With PBEsol, we obtain for TbFe2B2 (space group I4/mmm) a density of 8.16 g/cm³ and a states at Fermi level of 0.59 per eV per atom. With optB88-vdW, we obtain for a free-standing 2D crystal of titanium(IV) selenide (TiSe$_2$) (2L, θ = 0°, Se aligned over a deeper Se atom) a density of states within about 0.2 eV of the Fermi level of 0.282 states/eV per atom. Calculations on Cu3TeSe (space group Pm) (2 + 2 superlattice) with PBEsol yield a theoretical band gap of 0.00 eV. Calculations on Al$_3$Na$_4$Ge$_3$O$_{12}$I sodalite with r2SCAN yield a density of 3.05 g/cm³, an energy above competing phases of -17 meV/atom and a cohesive energy of 5.07 eV/atom. With r2SCAN, we obtain for monoclinic ScAu$_2$LuO$_4$ (space group P2/m) a density of 9.58 g/cm³, an energy above competing phases of 47 meV/atom and a cohesive energy of 5.73 eV/atom. With r2SCAN, we obtain for B2 ZnCu a theoretical band gap of 0.00 eV. When ZnCu (Pm-3m) is measured, the band gap is 0 eV (metallic, no gap). Calculations on rhombohedral AlBN$_2$ (space group R3m) with PBEsol yield an elastic constant C33 of 672.9 GPa, an elastic constant C44 of 120.4 GPa, a Poisson's ratio (Hill average) of 0.264, a Vickers hardness (empirical estimate) of 21.34 GPa, a longitudinal speed of sound in a polycrystal of 11.51 km/s and a transverse speed of sound in a polycrystal of 6.514 km/s. With PBEsol, we obtain for MoB (space group I41/amd) a volume of 10.2 Å³ per atom. In the lab, it shows a volume of 10.23 Å³/atom (diffraction).